First-principles data

CsCaAuHg3 (P3m1) by DFT-r2SCAN → formation energy -0.45 eV per atom
CuTi (No. 123) by DFT-PBE (remark: doubtful: it includes the strain energy of another functional's geometry) → formation energy 0.00 eV per atom [experiment: CuTi (P4/nmm): formation enthalpy = -22.25 kJ/mol (calorimetry)]
PtMg (No. 221) by DFT-r2SCAN → formation energy -0.88 eV per atom [experiment: PtMg (P213): formation enthalpy = -157 kJ/mol (at 298 K, by solution calorimetry)]
CoFe4Mn3 (No. 166) by DFT-r2SCAN → formation energy 0.15 eV per atom